Computed values

Formula; Space group; Case; Functional; Result; experimental value
BiIrLaO6; P-31c; -; SevenNet-l3i5 (machine-learned potential); heat of formation -1.59 eV atom⁻¹; -
CDy3In; Pm-3m; electrons; HSE06 hybrid DFT; "S (300 K, doping 1e+18 cm⁻³) -31 μV/K; S (300 K, doping 1e+19 cm⁻³) -32 μV/K; S (300 K, doping 1e+20 cm⁻³) -41 μV/K; S (300 K, doping 1e+21 cm⁻³) -29 μV/K"; -
SrTe2Y; R-3m; -; r2SCAN+rVV10; "average Bader charge of Sr 1.40 e; average Bader charge of Y 1.71 e; average Bader charge of Te -1.55 e"; -
La3O8Pu; Cmcm; -; r2SCAN+U; heat of formation -3.33 eV atom⁻¹; -
δ-GaSe; P63mc; -; GW (G₀W₀@r2SCAN); calculated energy band gap 2.21 eV; GaSe (P63mc): band gap 2.3 eV (film, 3 layers, 77 K, scanning tunnelling spectroscopy)
film of TiS3(001) on tetragonal GeO2(110); -; -; r2SCAN+rVV10 with HSE06 band edges; "valence band offset Ev(TiS3) − Ev(GeO2) 3.20 eV; conduction band offset Ec(TiS3) − Ec(GeO2) 0.536 eV"; -
Sr5ZnGa6S15; Ama2; -; r2SCAN meta-GGA; energy spacing of the two uppermost valence bands 0.00 eV; -
Na2Ba2UO2S4; P-1; -; PET-OMat-S (machine-learned potential); average volume per atom 24.0 Å3/atom; volume 22.92 Å³/atom (100 K, diffraction)